Calculated properties

* strontium tungsten oxide SrWO4 (space group Cmc21): r2SCAN incompressibility K 98.1 GPa [lab value: SrWO4 (scheelite, I41/a): bulk modulus 63 GPa (powder, ADXRD in diamond-anvil cell)]
* yttrium scandium iridium telluride Y3Sc3IrTe2 (space group P-62m): r2SCAN incompressibility K 70.3 GPa
* erbium nickel boride Er2Ni21B6 (space group Fm-3m): r2SCAN incompressibility K 221 GPa
* calcium scandium aluminum sulfide Ca2ScAlS5 (space group Cmc21): r2SCAN incompressibility K 48.8 GPa